Computed values

1. ZnS2O6·6H2O in P-1, No. 2: r2SCAN+rVV10 lattice vibrational entropy at 50 K 54 J/(mol K), lattice vibrational entropy at 100 K 135 J/(mol K), lattice vibrational entropy at 200 K 289 J/(mol K), lattice vibrational entropy at 298 K 418 J/(mol K), lattice vibrational entropy at 600 K 716 J/(mol K), lattice vibrational entropy at 1000 K 977 J/(mol K)
2. PtS2 in P63mc: r2SCAN+rVV10 lattice vibrational entropy at 50 K 5.7 J/(mol K), lattice vibrational entropy at 100 K 18.9 J/(mol K), lattice vibrational entropy at 200 K 49.2 J/(mol K), lattice vibrational entropy at 298 K 73.5 J/(mol K), lattice vibrational entropy at 600 K 122.1 J/(mol K), lattice vibrational entropy at 1000 K 159.6 J/(mol K) [lab value: PtS2 (P-3m1): standard entropy 74.7 J/(mol K) (298.15 K, evaluated compilation)]
3. Gd2Mo2O7 in I41/a, No. 88: r2SCAN+U lattice vibrational entropy at 50 K 19 J/(mol K), lattice vibrational entropy at 100 K 63 J/(mol K), lattice vibrational entropy at 200 K 155 J/(mol K), lattice vibrational entropy at 298 K 234 J/(mol K), lattice vibrational entropy at 600 K 403 J/(mol K), lattice vibrational entropy at 1000 K 537 J/(mol K)
4. NiAs-type CoSb in P63/mmc: r2SCAN meta-GGA lattice vibrational entropy at 50 K 5.6 J/(mol K), lattice vibrational entropy at 100 K 21.4 J/(mol K), lattice vibrational entropy at 200 K 48.4 J/(mol K), lattice vibrational entropy at 298 K 66.8 J/(mol K), lattice vibrational entropy at 600 K 100.6 J/(mol K), lattice vibrational entropy at 1000 K 125.8 J/(mol K) [lab value: standard entropy 70.7 J/(mol K) (hexagonal, 298 K)]
5. CuGaGeTe4 in I-4, No. 82: r2SCAN+rVV10 lattice vibrational entropy at 50 K 49.0 J/(mol K), lattice vibrational entropy at 100 K 120.4 J/(mol K), lattice vibrational entropy at 200 K 222.6 J/(mol K), lattice vibrational entropy at 298 K 288.4 J/(mol K), lattice vibrational entropy at 600 K 408.1 J/(mol K), lattice vibrational entropy at 1000 K 496.3 J/(mol K)
6. UB2O6 in C2/c: r2SCAN+rVV10 lattice vibrational entropy at 50 K 15.3 J/(mol K), lattice vibrational entropy at 100 K 46.8 J/(mol K), lattice vibrational entropy at 200 K 108.0 J/(mol K), lattice vibrational entropy at 298 K 157.5 J/(mol K), lattice vibrational entropy at 600 K 271.8 J/(mol K), lattice vibrational entropy at 1000 K 372.6 J/(mol K)
7. paralaurionite (lead hydroxychloride) (Pb(OH)Cl): r2SCAN+rVV10 lattice vibrational entropy at 50 K 21.6 J/(mol K), lattice vibrational entropy at 100 K 49.2 J/(mol K), lattice vibrational entropy at 200 K 90.4 J/(mol K), lattice vibrational entropy at 298 K 120.0 J/(mol K), lattice vibrational entropy at 600 K 178.0 J/(mol K), lattice vibrational entropy at 1000 K 223.6 J/(mol K)
8. SrZn(SO4)2 in R-3: r2SCAN meta-GGA lattice vibrational entropy at 50 K 18 J/(mol K), lattice vibrational entropy at 100 K 67 J/(mol K), lattice vibrational entropy at 200 K 156 J/(mol K), lattice vibrational entropy at 298 K 228 J/(mol K), lattice vibrational entropy at 600 K 389 J/(mol K), lattice vibrational entropy at 1000 K 527 J/(mol K)
9. Ca3Rh2Ge3O12 in Ia-3d, No. 230: r2SCAN meta-GGA lattice vibrational entropy at 50 K 14 J/(mol K), lattice vibrational entropy at 100 K 68 J/(mol K), lattice vibrational entropy at 200 K 214 J/(mol K), lattice vibrational entropy at 298 K 346 J/(mol K), lattice vibrational entropy at 600 K 640 J/(mol K), lattice vibrational entropy at 1000 K 880 J/(mol K)
10. FrAs4O6Cl in P6/mmm, No. 191: r2SCAN+rVV10 lattice vibrational entropy at 50 K 55 J/(mol K), lattice vibrational entropy at 100 K 130 J/(mol K), lattice vibrational entropy at 200 K 246 J/(mol K), lattice vibrational entropy at 298 K 334 J/(mol K), lattice vibrational entropy at 600 K 516 J/(mol K), lattice vibrational entropy at 1000 K 662 J/(mol K)
11. Cr2N in P-31m: r2SCAN meta-GGA lattice vibrational entropy at 50 K 1.5 J/(mol K), lattice vibrational entropy at 100 K 10.5 J/(mol K), lattice vibrational entropy at 200 K 34.5 J/(mol K), lattice vibrational entropy at 298 K 55.8 J/(mol K), lattice vibrational entropy at 600 K 101.4 J/(mol K), lattice vibrational entropy at 1000 K 138.3 J/(mol K) [lab value: standard entropy 65.3 J/(mol K) (hexagonal, 298 K)]
12. GaAl3As4 in P-43m: r2SCAN meta-GGA lattice vibrational entropy at 50 K 20.0 J/(mol K), lattice vibrational entropy at 100 K 67.2 J/(mol K), lattice vibrational entropy at 200 K 156.8 J/(mol K), lattice vibrational entropy at 298 K 224.0 J/(mol K), lattice vibrational entropy at 600 K 355.2 J/(mol K), lattice vibrational entropy at 1000 K 455.2 J/(mol K)